AlB2-type VB2 (P6/mmm) by GGA-PBEsol (remark: without LO-TO splitting) → highest phonon wavenumber at q = 0 (without LO–TO splitting) 943 1/cm
intermetallic AgNi2Sn (Fm-3m) by MACE-MPA-0 (machine-learned potential) (remark: without LO-TO splitting) → highest phonon wavenumber at q = 0 (without LO–TO splitting) 166 1/cm
intermetallic MgAg2Cd (Fm-3m) by PET-OMAD-S (machine-learned potential) (remark: without LO-TO splitting) → highest phonon wavenumber at q = 0 (without LO–TO splitting) 216 1/cm
In2SeS (R3m) by DFT-LDA (remark: without LO-TO splitting) → highest phonon wavenumber at q = 0 (without LO–TO splitting) 273 1/cm
lead mercury oxide (PbHgO2) (R-3m) by r²SCAN (remark: without LO-TO splitting) → highest phonon wavenumber at q = 0 (without LO–TO splitting) 628 1/cm
fluorite ceria, at 2 gigapascals by GGA-PBEsol (remark: without LO-TO splitting) → highest phonon wavenumber at q = 0 (without LO–TO splitting) 442 1/cm; vs experiment: CeO2 (cubic fluorite, Fm-3m) at ambient pressure: highest zone-centre phonon 464 cm⁻¹ (ceramic, 300 K, Raman scattering)
rock-salt hafnium carbide, shear strain of +3% between the [001] and [110] directions by r²SCAN (remark: without LO-TO splitting) → highest phonon wavenumber at q = 0 (without LO–TO splitting) 429 1/cm
2H-silicon carbide (P6_3mc), biaxially strained by -1.5% in the (10-10) plane by EDIP (force field) (remark: without LO-TO splitting) → highest phonon wavenumber at q = 0 (without LO–TO splitting) 1105 1/cm; vs experiment: unstrained SiC (3-layer polytype, F-43m): highest zone-centre phonon 795 cm⁻¹ (Raman)